Simulation summary

Compound, System, Theory, Calculated optical band gap energy [eV], experimental value
tellurobismuthite (bismuth telluride), cell and ions relaxed in r2SCAN+rVV10, "r2SCAN+rVV10 with independent particles and G0W0's gap, where absorption reaches 1 per μm", 1.12, "band gap = 0.15 eV (rhombohedral tetradymite, spectroscopy)"